{"formula": "ZnSi2N2", "sg": "Cmc21", "xc": "r2SCAN meta-GGA", "crystallographic density D_x [g/cm³]": 2.98, "energy above the lowest-energy combination of other phases [meV per atom]": 346, "energy of cohesion [eV/atom]": 4.63}
{"formula": "CrVO3", "sg": "R3c", "xc": "r²SCAN+U", "crystallographic density D_x [g/cm³]": 5.05}
{"formula": "wurtzite-stannite Ag2HgSnSe4", "xc": "r²SCAN+rVV10", "crystallographic density D_x [g/cm³]": 6.40, "energy above the lowest-energy combination of other phases [meV per atom]": 14, "energy of cohesion [eV/atom]": 2.93, "measured": "density 6.523 g/cm³ (orthorhombic, calculated from X-ray cell)"}
{"formula": "a-Ge39P5Te56 (at.%)", "xc": "r²SCAN+rVV10", "remark": "a learned potential made the glass", "dens. [g/cm³]": 5.395, "modulus of elasticity in tension [GPa]": 28.321, "average atomic coordination": 2.867, "bond length (mean) [Å]": 2.666, "per-atom formation energy [eV/atom]": 0.063}
{"formula": "WIrNi4", "sg": "F-43m", "case": "-0.5% biaxial strain parallel to (001)", "xc": "r2SCAN meta-GGA", "crystallographic density D_x [g/cm³]": 14.60, "average nearest-neighbor distance ⟨d_NN⟩ [Å]": 2.433, "shortest bond length from Ni to its first coordination sphere [Å]": 2.300, "longest Ni–neighbour distance in the first coordination sphere [Å]": 2.312, "out-of-plane strain ε_⊥ for the (001) orientation [%]": 0.437}
{"formula": "MoN", "sg": "P63/mmc", "xc": "r2SCAN meta-GGA", "crystallographic density D_x [g/cm³]": 9.14, "energy above the lowest-energy combination of other phases [meV per atom]": 47, "energy of cohesion [eV/atom]": 5.71, "DOS(E_F) [per eV per atom]": 0.34, "measured": "MoN (hexagonal): density 9.2 g/cm³ (298 K)"}
{"formula": "W8Al", "sg": "I4/mmm", "xc": "r2SCAN meta-GGA", "crystallographic density D_x [g/cm³]": 17.53, "energy above the lowest-energy combination of other phases [meV per atom]": 62, "energy of cohesion [eV/atom]": 7.46, "DOS(E_F) [per eV per atom]": 0.54}
{"formula": "a-(SiO2)0.95(MgO)0.05", "xc": "r²SCAN+rVV10", "remark": "a learned potential made the glass", "mass density ρ_m [g/cm³]": 2.24}
{"formula": "ScAgSn", "sg": "F-43m", "case": "NM calculation", "xc": "r2SCAN meta-GGA", "crystallographic density D_x [g/cm³]": 6.63, "energy of cohesion [eV/atom]": 3.86, "DOS(E_F) [per eV per atom]": 0.124}
{"formula": "Cd2FeNbO6", "sg": "R3", "xc": "r²SCAN+U", "crystallographic density D_x [g/cm³]": 6.63, "energy above the lowest-energy combination of other phases [meV per atom]": 26}
{"formula": "amorphous Sb48Si15Te37", "xc": "r²SCAN+rVV10", "remark": "a learned potential made the glass", "dens. [g/cm³]": 5.482, "modulus of elasticity in tension [GPa]": 25.012, "average atomic coordination": 2.890, "bond length (mean) [Å]": 2.772, "per-atom formation energy [eV/atom]": 0.071}
{"formula": "SrZnO2 (strontium zinc oxide)", "sg": "I-42d", "xc": "r2SCAN meta-GGA", "remark": "elastically unstable", "crystallographic density D_x [g/cm³]": 5.40}
{"formula": "Li2Ta2TeO9", "sg": "R3c", "xc": "r2SCAN meta-GGA", "crystallographic density D_x [g/cm³]": 7.40, "energy above the lowest-energy combination of other phases [meV per atom]": 7, "energy of cohesion [eV/atom]": 5.74}
{"formula": "UNb3O10", "sg": "Fddd", "xc": "r²SCAN+U", "crystallographic density D_x [g/cm³]": 5.91}
{"formula": "YSc3O6", "sg": "Ia-3", "xc": "r²SCAN+rVV10", "crystallographic density D_x [g/cm³]": 4.24, "energy above the lowest-energy combination of other phases [meV per atom]": 32, "energy of cohesion [eV/atom]": 7.29}
{"formula": "YInTe3", "sg": "C2/m", "xc": "r²SCAN+rVV10", "crystallographic density D_x [g/cm³]": 5.41, "energy above the lowest-energy combination of other phases [meV per atom]": 71, "energy of cohesion [eV/atom]": 3.88}
{"formula": "Ti4Rh5Cu", "sg": "P4/mmm", "xc": "r2SCAN meta-GGA", "remark": "elastically unstable", "crystallographic density D_x [g/cm³]": 8.92}
{"formula": "PrNi2In", "sg": "Pmma", "xc": "GGA-PBEsol", "crystallographic density D_x [g/cm³]": 8.716, "average nearest-neighbor distance ⟨d_NN⟩ [Å]": 2.562, "lattice parameter a [Å]": 5.104, "b [Å]": 4.009, "lattice constant c [Å]": 6.949, "avg. distance from Pr to its 13 NNs [Å]": 3.081, "measured": "a = 5.214, b = 4.107, c = 7.127 Å (single crystal, 295 K, single-crystal X-ray diffraction, on the paper's own axes)"}
{"formula": "Mg3Ga12Sn", "sg": "P4/mmm", "xc": "r2SCAN meta-GGA", "crystallographic density D_x [g/cm³]": 5.76}
{"formula": "a-(Ta2O5)0.802(SrO)0.198", "xc": "r²SCAN+rVV10", "remark": "a learned potential made the glass", "dens. [g/cm³]": 7.310, "modulus of elasticity in tension [GPa]": 89.0, "mean cation coordination number": 5.87, "bond length (mean) [Å]": 2.048, "per-atom formation energy [eV/atom]": -3.08}
{"formula": "a-Hf0.4Al0.29Y0.17Si0.14O0.941N0.553", "xc": "r²SCAN+rVV10", "remark": "a learned potential made the glass", "dens. [g/cm³]": 6.370, "modulus of elasticity in tension [GPa]": 141, "mean cation coordination number": 5.15, "bond length (mean) [Å]": 2.050, "per-atom formation energy [eV/atom]": -2.72}
{"formula": "Cu7Zn7In", "sg": "P21/m", "case": "NM calculation", "xc": "r2SCAN meta-GGA", "crystallographic density D_x [g/cm³]": 8.40, "energy of cohesion [eV/atom]": 2.76, "DOS(E_F) [per eV per atom]": 0.244}
{"formula": "PSeAt", "sg": "P21/c", "xc": "r²SCAN+rVV10", "crystallographic density D_x [g/cm³]": 5.70, "SOC-corrected formation energy [eV/atom]": 0.001}
{"formula": "AgAuIn2S4", "sg": "I-4", "xc": "r2SCAN meta-GGA", "crystallographic density D_x [g/cm³]": 5.64, "energy above the lowest-energy combination of other phases [meV per atom]": 73, "energy of cohesion [eV/atom]": 3.35}
{"formula": "AlGe", "sg": "Cmcm", "xc": "r2SCAN meta-GGA", "crystallographic density D_x [g/cm³]": 4.18, "energy above the lowest-energy combination of other phases [meV per atom]": 22, "energy of cohesion [eV/atom]": 3.71, "DOS(E_F) [per eV per atom]": 0.20}
{"formula": "HfZrNbTe2", "sg": "I4mm", "xc": "r²SCAN+rVV10", "crystallographic density D_x [g/cm³]": 8.46, "energy above the lowest-energy combination of other phases [meV per atom]": 49, "energy of cohesion [eV/atom]": 5.62, "DOS(E_F) [per eV per atom]": 0.46}
{"formula": "amorphous Sb33Ge17Te50", "xc": "r²SCAN+rVV10", "remark": "a learned potential made the glass", "dens. [g/cm³]": 5.769, "modulus of elasticity in tension [GPa]": 22.352, "average atomic coordination": 2.850, "bond length (mean) [Å]": 2.834, "per-atom formation energy [eV/atom]": 0.044}
{"formula": "LaFe2P2", "sg": "I4/mmm", "xc": "GGA-PBEsol", "crystallographic density D_x [g/cm³]": 6.79, "DOS(E_F) [per eV per atom]": 0.76}
{"formula": "PdIn", "sg": "C2/m", "xc": "r2SCAN meta-GGA", "crystallographic density D_x [g/cm³]": 9.84, "energy above the lowest-energy combination of other phases [meV per atom]": 3, "energy of cohesion [eV/atom]": 3.82, "DOS(E_F) [per eV per atom]": 0.34}
{"formula": "Zr4CoSn", "sg": "P4/mcc", "xc": "r2SCAN meta-GGA", "crystallographic density D_x [g/cm³]": 7.19}
{"formula": "TaIr3", "sg": "Pmmn", "xc": "GGA-PBEsol", "crystallographic density D_x [g/cm³]": 21.39, "average nearest-neighbor distance ⟨d_NN⟩ [Å]": 2.713, "lattice parameter a [Å]": 4.417, "b [Å]": 5.528, "lattice constant c [Å]": 4.816, "average nearest-neighbor distance at the 12-coordinate Ir site [Å]": 2.749, "measured": "TaIr3 (Pm-3m): density 20.6 g/cm³ (approximate)"}
{"formula": "Zr4Nb3VC4N4", "sg": "P4mm", "xc": "r2SCAN meta-GGA", "crystallographic density D_x [g/cm³]": 7.15, "energy above the lowest-energy combination of other phases [meV per atom]": 40, "energy of cohesion [eV/atom]": 7.26, "DOS(E_F) [per eV per atom]": 0.27}